crystal, symmetry, case, experiment, functional, volume [Å^3/atom]
WRh2Al, No. 123, -, -, DFT-r2SCAN, 13.9
Sc3CoAg2, No. 65, +1.2% biaxial strain in the (001) plane, -, PET-OMat-S (machine-learned potential), 18.8
Ru2Ni3Al3Si2, Amm2, -, -, r2SCAN+rVV10+SOC, 11.9
CsKCu2Cd2S4, Cmm2, -, -, PET-OMAD-S (machine-learned potential), 24.9
Fr2Tl3Sb, No. 15, -, -, DFT-r2SCAN, 45.4
Pb4P6N12S, No. 217, -, -, DFT-r2SCAN, 15.2
LaYCo4P4, No. 123, -, -, DFT-r2SCAN, 14.8
MgZr3Ir2NiAl2, Amm2, -, -, SevenNet-0 (machine-learned potential), 17.6
CsRbH2I4, No. 97, -, -, DFT-PBEsol, 38.8
LaRhAs, No. 109, -, volume 21.84 Å³/atom (diffraction), DFT-r2SCAN, 22.0
Ca2Pt3AuSn4, P-4m2, -, -, DFT-r2SCAN, 22.8
rock-salt PbTe, Fm-3m, -, volume 33.90 Å³/atom (diffraction), DFT-r2SCAN, 34.9